anatase-type ZrO2 [I41/amd]
functional: PBE
computed band gap Eg: 3.91 eV
measured: ZrO2 (phase not stated): band gap = 5.8 eV (indirect)

BN [Fmm2, orthorhombic]
functional: GW (G0W0 from PBEsol)
computed band gap Eg: 4.96 eV
measured: BN (hexagonal, P63/mmc): band gap = 5.97 eV (single crystal)

B2 PdIn
functional: optB86b-vdW
computed band gap Eg: 0.00 eV
measured: band gap = 0 eV (B2, a metal, no gap)

TiMgBi2O6 [P21/c, monoclinic]
functional: HSE06
computed band gap Eg: 3.39 eV

AlIn3P4 [Cm, monoclinic]
functional: GW (G0W0 from PBE)
computed band gap Eg: 1.73 eV
measured: AlIn3P4 (alloy, P63mc): band gap = 2.05 eV (nanostructure, 300 K, cathodoluminescence)

ZnCs2SiTe4 [Imm2, orthorhombic]
functional: HSE06
computed band gap Eg: 1.78 eV

WCrOF4 [P-1, triclinic]
functional: r2SCAN+U
computed band gap Eg: 1.57 eV

rock-salt LiF
functional: PBE
computed band gap Eg: 9.23 eV
measured: band gap = 13.7 eV (single crystal, direct)

La4Sb3 [I-43d, cubic]
functional: PBEsol
computed band gap Eg: 0.00 eV
measured: band gap = 0 eV (anti-Th3P4 type, a metal, no gap)

NaClO4·H2O [C2/c]
functional: an optimally tuned hybrid
computed band gap Eg: 10.99 eV

VLi2O2N [Cmc21, orthorhombic]
functional: HSE06
computed band gap Eg: 4.03 eV

TiHfO4 [Pnc2, orthorhombic], no spin
functional: HSE06
computed band gap Eg: 4.91 eV
measured: TiHfO4 (orthorhombic, Pbcn): optical gap = 3.42 eV (nanostructure, nanocrystalline sputtered film, allowed indirect transition, optical transmission)

SrBaO2 [P-6m2, hexagonal]
functional: HSEsol
computed band gap Eg: 4.04 eV

CaKH3 [Pnma, orthorhombic]
functional: r²SCAN
computed band gap Eg: 3.82 eV

Cu3Au-type InPt3, -0.8% biaxial strain in the (111) plane
functional: revPBE
computed band gap Eg: 0.00 eV
measured: unstrained InPt3 (Cu3Au type, Pm-3m): band gap = 0 eV (a metal, no gap)

HfK2S2F2 [C2/c, monoclinic]
functional: HSE06
computed band gap Eg: 3.83 eV